Simulation summary

[r2SCAN] CuS10Ti5 in P-1: energy above hull = 18 meV/atom, cohesive energy = 4.98 eV/atom, states at Fermi level = 0.37 per eV per atom, unenhanced Sommerfeld coefficient = 13.9 mJ/(mol K²), density = 3.51 g/cm³
[r2SCAN+U] F6MoV in R-3: isochoric heat capacity (50 K) = 27.2 J/(mol K), isochoric heat capacity (100 K) = 75.2 J/(mol K), isochoric heat capacity (200 K) = 136.0 J/(mol K), isochoric heat capacity (298 K) = 164.0 J/(mol K), isochoric heat capacity (600 K) = 188.8 J/(mol K), isochoric heat capacity (1000 K) = 196.0 J/(mol K)
[r2SCAN] MoSi in P213: energy above hull = 107 meV/atom, cohesive energy = 5.47 eV/atom, states at Fermi level = 0.61 per eV per atom, unenhanced Sommerfeld coefficient = 2.90 mJ/(mol K²), density = 7.19 g/cm³
[PBEsol] Sc3Zr in P4/mmm: lowest optical phonon at the zone centre (negative if imaginary) = 102.7 cm⁻¹, mean linear thermal expansion coefficient at 300 K = 9.281 10⁻⁶/K, mean Grüneisen parameter at 300 K = 0.985, heat capacity at constant pressure at 300 K = 100.60 J/(mol K), entropy at 298.15 K = 145.68 J/(mol K)
[r2SCAN+rVV10] amorphous Si35Se65 (remark: a learned potential made the glass): vibrational entropy at 300 K = 4.08 k_B per atom, zero-point energy = 40.2 meV/atom
[r2SCAN+rVV10] CaLaTe2 in P4/mmm: energy above hull = 36 meV/atom, cohesive energy = 4.71 eV/atom, states at Fermi level = 0.37 per eV per atom, unenhanced Sommerfeld coefficient = 3.48 mJ/(mol K²), density = 5.47 g/cm³, formation energy with spin-orbit coupling = -1.841 eV/atom
[self-consistent phonons (a learned potential corrected by r2SCAN+rVV10, on DFT's structure as the potential relaxed it when warm)] BaCu2S2 in I4/mmm, temperature: 300: vibrational entropy at 300 K by SCPH in a potential corrected to r2SCAN = 187.0 J/(mol K), temperature from which it is stable by SCPH in a potential corrected to r2SCAN = 0.0 K, anharmonicity σ, without zero-point motion, at 300 K by SCPH in a potential corrected to r2SCAN = 0.40
[PBEsol+DMFT] AuRhZnZr in I-4m2: electronic heat capacity coefficient γ = 2.708 mJ/(mol K²)
[PBEsol+DMFT] beta-W-type InNb3: electronic heat capacity coefficient γ = 19.708 mJ/(mol K²)
[r2SCAN+rVV10] Hf0.55Ta0.27Si0.18O2.135 glass (remark: a learned potential made the glass): vibrational entropy at 300 K = 2.33 k_B per atom, zero-point energy = 75.2 meV/atom
[r2SCAN] BaFe2Si2 in I4/mmm: energy above hull = 139 meV/atom, cohesive energy = 4.36 eV/atom, states at Fermi level = 0.36 per eV per atom, unenhanced Sommerfeld coefficient = 4.30 mJ/(mol K²), density = 4.99 g/cm³
[PBEsol+DMFT] Cr3Co5 in Cmmm: electronic heat capacity coefficient γ = 49.104 mJ/(mol K²)
[r2SCAN+rVV10] Ge2P6Sr5 in Pbam: energy above hull = 67 meV/atom, cohesive energy = 4.00 eV/atom, states at Fermi level = 0.02 per eV per atom, unenhanced Sommerfeld coefficient = 0.7 mJ/(mol K²), density = 3.89 g/cm³
[r2SCAN, harmonic, at constant volume] Ag2As2O12SiThZn2 in I41/acd: harmonic heat capacity at 298 K by r2SCAN = 378 J/(mol K)
[PET-OMAD-S (machine-learned potential)] InPd2Pt in P4/mmm: lowest optical phonon at the zone centre (negative if imaginary) = 106.8 cm⁻¹, mean linear thermal expansion coefficient at 300 K = 12.52 10⁻⁶/K, mean Grüneisen parameter at 300 K = 2.448, heat capacity at constant pressure at 300 K = 99.20 J/(mol K), entropy at 298.15 K = 158.08 J/(mol K)
[r2SCAN] NiPt in R-3m: energy above hull = 20 meV/atom, cohesive energy = 5.28 eV/atom, states at Fermi level = 0.61 per eV per atom, unenhanced Sommerfeld coefficient = 2.88 mJ/(mol K²), density = 15.74 g/cm³, formation energy with spin-orbit coupling = -0.105 eV/atom; vs measured: NiPt (P4/mmm): formation enthalpy -19 kJ/mol (298 K, calorimetry); Pt0.5Ni0.5 (alloy, disordered fcc, Fm-3m): Sommerfeld coefficient 12.81 mJ/(mol K²) (polycrystal, disordered, low-temperature specific heat)